Calculated properties

When monoclinic C<sub>12</sub>H<sub>10</sub>N<sub>4</sub>O<sub>2</sub> in #15 is calculated with HSE, the theoretical band-gap energy is 4.65 eV. We ran HSE on the (100) surface plane of orthorhombic InAg<sub>4</sub>Au in #65 (film thickness 8.2 Å) and found that its theoretical band-gap energy is 0.00 eV. When Cs6TaNbS8 in P-43m is calculated with GGA-PBEsol, the theoretical band-gap energy is 2.51 eV. When tetragonal InTlTe<sub>2</sub> in #119 (fixed CsInTe<sub>2</sub> cell) is calculated with WC, the theoretical band-gap energy is 0.25 eV. In experiments on unstrained InTlTe2 (I4/mcm), the band gap is 0.86 eV (indirect). When monoclinic LaC<sub>2</sub>IO<sub>6</sub> in #15 is calculated with r²SCAN, the theoretical band-gap energy is 3.38 eV. When Cs4SBrF in P21/m is calculated with HSE, the theoretical band-gap energy is 2.72 eV. When Sr3AsFBr2 in P4/mmm is calculated with HSE, the theoretical band-gap energy is 2.35 eV. We ran LMBJ on monoclinic InTlP<sub>2</sub>S<sub>6</sub> in #4 and found that its theoretical band-gap energy is 2.74 eV. When triclinic C<sub>20</sub>H<sub>22</sub>Mo<sub>2</sub>N<sub>2</sub>O<sub>8</sub> in #2 is calculated with r2SCAN+rVV10, the theoretical band-gap energy is 0.67 eV. We ran HSE on BaAgFeF7 in Cc and found that its theoretical band-gap energy is 3.13 eV. When orthorhombic Bi<sub>2</sub>SnSr<sub>2</sub> in #71 is calculated with HSE, the theoretical band-gap energy is 0.00 eV. We ran HSE on the (100) surface of ZrNb2N in P4/nmm (4.9 Å film) and found that its theoretical band-gap energy is 0.00 eV. When orthorhombic Ti<sub>3</sub>CN<sub>2</sub> in #71 is calculated with BEEF-vdW, the theoretical band-gap energy is 0.00 eV. We ran HSE on YAgAl in P-62m and found that its theoretical band-gap energy is 0.00 eV. When cubic CaTe in #216 (at 1.5 GPa) is calculated with GW (G₀W₀@HSE06), the theoretical band-gap energy is 4.84 eV. In experiments on CaTe (Fm-3m) at ambient pressure, the optical gap is 4.1 eV. We ran HSE on orthorhombic Rb2LiSb in Cmcm, #63 and found that its theoretical band-gap energy is 1.38 eV.